Simulation summary

| compound | space group | case | observed | functional | computed band gap [eV] |
|---|---|---|---|---|---|
| LiMnP | P4/nmm | - | - | HSE06+D3 | 1.37 |
| CsZrSCl7 | P1, No. 1 | - | - | hybrid DFT (HSE06) | 3.87 |
| potassium calcium fluoride | Cmcm, No. 63 | - | KCaF3 (Pnma): band gap = 10.86 eV | hybrid DFT (HSE06) | 9.02 |
| wurtzite ZnO | P63mc | - | band gap = 3.2 eV (300 K) | PBE0@PBE | 3.31 |
| Al2B3N3P2 | Cm, No. 8 | - | - | HSE03 | 1.41 |
| Bi2AuO4I | C2/m, No. 12 | - | - | hybrid DFT (HSE06) | 2.29 |
| hexagonal GST-147 | P-3m1, No. 164 | +2% biaxial strain in (0001), no Poisson relaxation | GeSb4Te7 (amorphous): optical gap = 0.5 eV (film, optical transmission) | GLLB-SC | 0.41 |
| rock-salt KBr | Fm-3m | at 6 GPa | KBr (Fm-3m) at ambient pressure: band gap = 7.4 eV | GW (G0W0@LDA) | 7.58 |
| rock salt sodium bromide | - | +2% (111) biaxial strain | unstrained NaBr (rock-salt, Fm-3m): band gap = 7.5 eV (approximate) | DFT (LDA) | 3.68 |
| B2PSb | P-4m2 | at 4 GPa | - | PBEsol0 | 1.90 |
| ordered Ba0.5Ca0.5F2 | Cmc2_1, No. 36 | - | - | hybrid DFT (HSE06) | 8.47 |
| NaRu2As2 | Pnma, No. 62 | - | - | DFT-PBEsol | 0.00 |